Calculated properties

When Si2SnGe [Cc] (+2% [001] uniaxial strain, lateral dimensions fixed) is calculated with GGA-PBEsol, the wavenumber of the lowest-lying optical phonon at the Brillouin zone centre (negative if imaginary) is 71.08 cm-1. We ran DFT-LDA on tetragonal germanium oxide and found that its wavenumber of the lowest-lying optical phonon at the Brillouin zone centre (negative if imaginary) is 148.5 cm-1, its mean electronic dielectric constant ε∞ is 4.298, its orientationally averaged refractive index in the long-wavelength limit is 2.073 and its birefringence (ne − no) is 0.076. In the lab, GeO2 (P42/mnm) shows an electronic permittivity of 4.4 (along c) and a refractive index of 2.05 (tetragonal, rutile). In the lab, GeO2 (hexagonal, P3121) shows a size of the birefringence of 0.04. We ran r²SCAN on ZnCd4MgSe6 [P3m1] and found that its wavenumber of the lowest-lying optical phonon at the Brillouin zone centre (negative if imaginary) is 23.06 cm-1, its lattice thermal conductivity at 300 K, averaged over x, y and z is 4.643 W m-1 K-1, its κL perpendicular to c at 300 K is 5.037 W m-1 K-1 and its average lattice thermal conductivity of the isotopically pure crystal at 300 K is 4.750 W m-1 K-1. We ran Stillinger-Weber (force field) on Zn4CdS2Te3 [R3m] ((10-10) biaxial strain, ε∥ = +1.6%, ε⊥ = 0) and found that its wavenumber of the lowest-lying optical phonon at the Brillouin zone centre (negative if imaginary) is 38.86 cm-1. We ran PET-OMat-S (machine-learned potential) on EuOH [R-3m] (-3% equibiaxial strain in (0001)) and found that its wavenumber of the lowest-lying optical phonon at the Brillouin zone centre (negative if imaginary) is 92.29 cm-1. When CaGeI4 [C2/m] is calculated with r2SCAN+rVV10, the wavenumber of the lowest-lying optical phonon at the Brillouin zone centre (negative if imaginary) is 15.99 cm-1. We ran r²SCAN on In4ScLuS8 [C2/m] and found that its wavenumber of the lowest-lying optical phonon at the Brillouin zone centre (negative if imaginary) is 50.11 cm-1. We ran GGA-PBEsol on SnAg2MgSe4 [I-42m] (+0.5% equibiaxial strain in (100)) and found that its wavenumber of the lowest-lying optical phonon at the Brillouin zone centre (negative if imaginary) is 30.35 cm-1.